* CsNaBr2 (P4/nmm), +0.75% biaxial strain in the (001) plane: r²SCAN (remark: doubtful: the cell isn't fully relaxed) calculated band gap 4.76 eV
* MnNbO4 (C2/m), at 300 K: r2SCAN+U lattice thermal conductivity 7.7 W/(m K), isotopically pure lattice thermal conductivity 7.7 W/(m K), lattice thermal conductivity in 100 nm grains 5.2 W/(m K), lattice thermal diffusivity 3.2 mm²/s, isochoric heat capacity 2.43 MJ/(m³ K), heat capacity weighted anharmonic linewidth percent of frequency 2.0
* Pn-3m SiC2N4(111) covered by Fm-3m LaMg3(111): r2SCAN+rVV10 shortest distance across 2.25 Å
* tetragonal VRuRh2 (No. 123): r²SCAN unscreened plasma energy of free electrons 6.37 eV, least unscreened plasma energy over polarisations 6.09 eV, lowest plasmon 9.61 eV, plasmonic quality −ε1/ε2 at 633 nm 0.07, sunlight absorbed by an opaque piece 27 %, daylight through a 10 nm film 5 %
* A15 Ta3Pt, point defect Pd_Pt, on 1 of 8 sublattice sites: v2-sregTM density of states within about 0.4 eV of the Fermi level 0.998 states/eV per atom
* monoclinic MgCu5 (No. 12): r²SCAN bulk modulus 125 GPa
* In2O3, diffusion of interstitial Br, bixbyite, q = -1: HSE (remark: In r2SCAN a form with the displaced host atom further from the guest, or the host further rearranged, lies up to 0.3 eV below the lowest compact form; this method missed its lab check) migration barrier (in all three dimensions) 1.89 eV
* MnCo3 (Pmmn): r²SCAN magnetic moment 2.23 μB/atom [observed: Co0.75Mn0.25 (alloy, Fm-3m): saturation moment per atom = 0.5 μB (magnetisation)]
* tetragonal Mg4NiZn (No. 140): r²SCAN elastic constant (C11) 74.6 GPa, elastic constant (C12) 65.1 GPa, elastic constant (C13) 27.5 GPa, elastic constant (C33) 113 GPa, elastic constant (C44) 26.8 GPa, elastic constant (C66) 37.4 GPa
* hexagonal Sc5Si3 (No. 193): r²SCAN electron phonon coupling lambda 0.28, three lowest branches share of lambda 22 %, superconducting temperature 0.00 K, superconducting temperature anisotropic 0.00 K, Sommerfeld coefficient with phonon enhancement 15 mJ/(K² mol of formula units), states of both spins at Fermi level 0.62 per eV per atom
* orthorhombic W2OsB2 (No. 58): r²SCAN interband ε2 (0.5 eV) 107, interband ε2 (0.75 eV) 71, interband ε2 (1 eV) 58, interband ε2 (1.25 eV) 45, interband ε2 (1.5 eV) 34, interband ε2 (2 eV) 28
* hexagonal La3CdAlS7 (No. 173): r²SCAN mean phonon frequency (La) 102 cm-1, mean phonon frequency (Cd) 102 cm-1, mean phonon frequency (Al) 332 cm-1, mean phonon frequency (S) 222 cm-1
* tetragonal VPd6Cu (No. 123): r²SCAN field gradient Vzz (V) 0.66 ×10²¹ V/m², field gradient's asymmetry (V) 0.00, quadrupole coupling size (V) 0.827 MHz, highest NQR line (V) 0.177 MHz, field gradient Vzz (Cu) 0.64 ×10²¹ V/m², field gradient's asymmetry (Cu) 0.00
* In2Ga3P2Sb3 (R3m): GAM (remark: doubtful: it includes the strain energy of another functional's geometry) formation energy -0.06 eV/atom
* Ag3ZnCr8Se16 (R3m): r²SCAN elastic constant (C11) 102 GPa, elastic constant (C12) 60.1 GPa, elastic constant (C13) 57.9 GPa, elastic constant (C33) 104 GPa, elastic constant (C44) 17.9 GPa, elastic constant (C14) -3.1 GPa
* LaRhGa (P-62m), (10-10) surface, 12.3 Å film: r²SCAN work function 2.52 eV
* hexagonal Ca2TiIr3 (No. 194): r²SCAN mean Bader charge (Ca) 1.32 e, mean Bader charge (Ti) 1.37 e, mean Bader charge (Ir) -1.34 e
* orthorhombic Sc3NiIr2 (No. 65): r²SCAN reflectance (450 nm) 33 %, reflectance (550 nm) 42 %, reflectance (633 nm) 54 %, reflectance (650 nm) 56 %
* trigonal Li2BaSe2 (No. 164): PET-OMat-S+D3(BJ) (machine-learned potential) shear modulus (Hill average) 22.77 GPa, Young's modulus (Hill average) 56.48 GPa, elastic constant C11 59.26 GPa, elastic constant C12 17.71 GPa, elastic constant C13 24.32 GPa, elastic constant C33 79.83 GPa
* Gd0.5Y0.5AlO3 (Pnma), random alloy: HSE calculated band gap 7.09 eV
* orthorhombic NiB (No. 63): r2SCAN+rVV10 magnetic moment 0.00 μB/atom
* Li2Y6N7 (R-3m): GGA-PBEsol formation energy -1.51 eV/atom
* hexagonal BaMgAg (No. 187): r²SCAN lattice constant a 4.921 Å, lattice constant c 4.769 Å, density 4.475 g/cm³, mean distance to the nearest neighbour 3.130 Å
* monoclinic ZnSc2(SeO3)4 (No. 7): r²SCAN bulk modulus 40 GPa